Compound; Space group; Case; Theory; Remark; Result; experiment
orthorhombic cesium copper tin telluride (Cs2Cu2SnTe4); C222, no. 21; -; r2SCAN+rVV10; -; E_f -0.55 eV per atom; -
cubic LiCu2Zn intermetallic; Fm-3m, no. 225; -; PET-OMAD-S (machine-learned potential); -; average volume per atom 12.1 Å^3/atom; -
cubic NaSrHfSbO6; F-43m, no. 216; -; r2SCAN meta-GGA; -; average volume per atom 13.0 Å^3/atom; -
BaBi2; Cmcm; -; r2SCAN+rVV10; -; average volume per atom 36.7 Å^3/atom; -
PbCl2-type ThO2; -; -; an independent-particle absorption spectrum (r2SCAN, shifted to HSE06's gap); -; "spread of the absorption onset energy E_onset between polarisations 0.10 eV; abs. coeff. (589 nm) 0.00 per μm; optical birefringence at 589 nm 0.025; computed offset of the absorption edge above E_g 0.45 eV"; -
rhombohedral lithium silver chloride (Li4AgCl5); R-3m, no. 166; -; r2SCAN+rVV10; -; "conduction-band density of states effective mass 0.98 m_0; electron effective mass in the lightest direction 0.61 m_0; effective electron mass m_n* in the direction of largest mass 6.56 m_0; energy separation to the next conduction band at the CBM 2.47 eV; hole DOS mass 9.00 m_0; lowest hole effective mass in any crystal direction 4.07 m_0"; -
rhombohedral Cs3RbAgAu3 intermetallic; R-3m, no. 166; -; r2SCAN+rVV10; -; "mass per unit volume 6.70 g/cm³; energy relative to competing phases 62 meV atom⁻¹; cohesive energy E_c 2.40 eV per atom; density of states at the Fermi level 0.01 per eV per atom"; -
tetragonal cobalt fluoride (CoF3); P42/mnm, no. 136; -; r2SCANh; -; "maximum atomic magnetic moment μ_max 3.11 Bohr magnetons; volume magnetization μ_0M 0.00 T; lowest energy among non-FM spin configurations, referenced to FM -77 meV per magnetic atom"; CoF3 (R-3c): ordered moment = 4.4 μB (for Co, 4.2 K)
hexagonal rhodium telluride (RhTe); P63/mmc, no. 194; -; DFT (PBEsol); -; intrinsic resistivity at 300 K 22.2 μΩ-cm; -
hexagonal barium zinc germanide (BaZnGe); P63/mmc, no. 194; -; r2SCAN+rVV10; -; "mass per unit volume 5.61 g/cm³; energy relative to competing phases -44 meV atom⁻¹; cohesive energy E_c 3.26 eV per atom; density of states at the Fermi level 0.17 per eV per atom"; -
tetragonal scandium gallium aluminum nitride (ScGaAl2N4); I-4, no. 82; -; DFT (PBEsol); -; low-frequency dielectric constant 10.5; -
RbPd3As2; C2/m; -; r2SCAN+rVV10; -; magnetic moment per atom 0.00 μB/atom; -
Pd on Pt(111) at +2% strain and 240 °C; -; -; RPBE; -; "lowest energy of exchange with the subsurface layer -0.02 eV; E_ad of CO -1.55 eV"; -
LiMnP; Imma; -; r2SCAN+rVV10; -; "maximum atomic magnetic moment μ_max 3.84 Bohr magnetons; volume magnetization μ_0M 0.00 T; lowest energy among non-FM spin configurations, referenced to FM -466 meV per magnetic atom"; -
orthorhombic molybdenum tungsten silicide (MoWSi4); Cmmm, no. 65; -; r2SCAN meta-GGA; doubtful; density of states within about 0.2 eV of the Fermi energy 0.069 states/eV per atom; -
monoclinic niobium selenide (Nb9Se); P21/m, no. 11; -; r2SCAN meta-GGA; -; average volume per atom 18.0 Å^3/atom; -
orthorhombic cesium lutetium tin oxide (CsLuSn2O6); Cmcm, no. 63; -; r2SCAN meta-GGA; -; "ion-clamped dielectric constant 2.92; min. optical phonon freq. (Γ point) 14 cm-1; maximum zone-center phonon frequency with LO-TO splitting 581 cm-1"; -
Tl2PdCl4; P4/mmm; -; r2SCAN+rVV10; -; E_f -1.02 eV per atom; -
monoclinic lanthanum tantalum oxide (LaTaO4); P2/c, no. 13; +6.75% shear strain between [001] and [010]; DFT (PBE); -; computed smallest direct gap 4.095 eV; -
tetragonal AgAl4 intermetallic; I4/m, no. 87; -; DFT (PBEsol); -; "density of states within about 0.2 eV of the Fermi energy 0.358 states/eV per atom; directionally averaged bare plasma frequency 9.467 eV; in-plane Drude plasma frequency 9.027 eV; unscreened plasma frequency along c 10.29 eV; bulk resistivity × MFP, directional mean 7.179 10⁻¹⁶ Ω m²; in-plane ρλ product 7.986 10⁻¹⁶ Ω m²"; -
spinel CdCr2O4; Fd-3m, no. 227; -; r2SCAN meta-GGA; -; computed bandgap energy 2.26 eV; -
trigonal BeCdSSe; P3m1, no. 156; -0.75% biaxial strain in the (0001) plane; revPBE; -; m_h* (harmonic average over directions) 0.393 m_0; -
rhombohedral Pb5S4Se; R-3m, no. 166; (11-20) surface, 4.3 Å film; BLYP; -; surface electron affinity χ 2.91 eV; -
tetragonal B2NP; I-42d, no. 122; +1% biaxial strain in the (110) plane; GLLB-SC; doubtful; conduction-band effective mass 0.36 m_0; -
trigonal indium gallium nitride (InGaN2); P3m1, no. 156; -; PBE0; -; computed smallest direct gap 2.105 eV; In0.5Ga0.5N (alloy, wurtzite, P63mc): band gap = 1.75 eV (film, 295 K, optical absorption)
tetragonal NbCo2Al intermetallic; P4/mmm, no. 123; -; DFT (PBEsol); without LO-TO splitting; highest-frequency Γ mode without LO–TO splitting 350 cm-1; -
rhombohedral potassium lanthanum sulfide (KLaS2); R-3m, no. 166; -; r2SCAN, of the electrons alone, at long wavelengths; -; "linear birefringence 0.262; n 2.095"; -
rhombohedral sodium nitride (NaN3); R-3m, no. 166; at 5 GPa; DFT (PBEsol); without LO-TO splitting; highest-frequency Γ mode without LO–TO splitting 2317 cm-1; -
α-alane (AlH3); -; -1% biaxial strain in the (10-10) plane; MACE-MPA-0 (machine-learned potential); -; average volume per atom 8.8 Å^3/atom; unstrained AlH3 (Pnnm): volume = 9.52 Å³/atom (293 K, diffraction)
rock-salt SrS; Fm-3m; +2.4% uniaxial strain along [111], other dimensions held; r2SCAN meta-GGA; -; m_h* (harmonic average over directions) 0.576 m_0; -
GaAsO4; C2221; -; r2SCAN meta-GGA; -; "mass per unit volume 3.90 g/cm³; energy relative to competing phases 13 meV atom⁻¹"; GaAsO4 (hexagonal, P3121): density = 4.2 g/cm³
YRhGe2; Immm; -; r2SCAN meta-GGA; -; "mass per unit volume 7.44 g/cm³; energy relative to competing phases -13 meV atom⁻¹; cohesive energy E_c 5.23 eV per atom; density of states at the Fermi level 0.25 per eV per atom"; -